Simulation summary

orthorhombic Y$_{3}$Cu$_{9}$Al$_{2}$ in Immm / DFT-r2SCAN / shear modulus 39 GPa / Young's modulus 104 GPa
triclinic Mn$_{4}$Rh$_{6}$O$_{19}$ in P$\bar{1}$, (01$\bar{1}$) surface plane / DFT-r2SCAN / work function 5.94 eV
monoclinic Sc$_{2}$CoSi$_{3}$ in Cm / DFT-r2SCAN / states at the Fermi level per eV per atom of its element (Sc 3d) 0.74 / states at the Fermi level per eV per atom of its element (Co 3d) 0.79 / states at the Fermi level per eV per atom of its element (Si 3p) 0.22
Na2W2O7 in Cmce / DFT-HSE06 / volume 14.6 Å³/atom; vs expt.: volume = 14.36 Å³/atom (diffraction)
GaBP2 in P-4m2, -1.2% biaxial strain in the (110) plane / DFT (LDA) / theoretical smallest direct gap 0.477 eV
trigonal Cs$_{2}$PdC$_{2}$ in P$\bar{3}$m1 / the study of doping limits (r2SCAN, against HSE06's band edges) / n-type doping limit below the conduction-band bottom -0.10 eV / p-type doping limit above the valence-band top 0.92 eV
Ba2TbWO6 in C2/m / r2SCAN+U / volume 15.1 Å³/atom
stannite-type Cu$_{2}$CdGeTe$_{4}$, silicon dopant on a tellurium site, 1-in-16 replacement / DFT-HSE06 / theoretical gap between filled and empty levels 0.000 eV
Ba3Mg7Zn2 in R-3m / DFT-r2SCAN / states at the Fermi level per eV per atom of its element (Ba 5d) 1.31 / states at the Fermi level per eV per atom of its element (Zn 3d) 0.005
tetragonal AgLa$_{2}$Y in I$\bar{4}$m2, constrained to the MgLa$_{2}$Y lattice / DFT-PBEsol / mean Fermi velocity 2.539 10⁵ m/s / Drude plasma energy (mean over directions) 3.372 eV / Drude plasma energy (in the basal plane) 3.347 eV / Drude plasma energy (along c) 3.421 eV / resistivity times mean free path, ρλ (mean over directions) 12.31 10⁻¹⁶ Ω m² / resistivity times mean free path, ρλ (in the basal plane) 12.49 10⁻¹⁶ Ω m²
hexagonal Ce$_{3}$MnBi$_{5}$ in P6$_{3}$/mcm / r2SCAN+rVV10 / states at the Fermi level 0.65 per eV per atom
monoclinic Na$_{2}$Sr$_{3}$P$_{4}$ in P2$_{1}$/c / derived from AMSET without the carriers' screening of phonons (r2SCAN's bands fitted to HSE06's, with spin-orbit coupling), and from the phonons' Boltzmann equation (r2SCAN+rVV10) / peak figure of merit with holes at 600 K for the lattice scaled from 300 K 0.126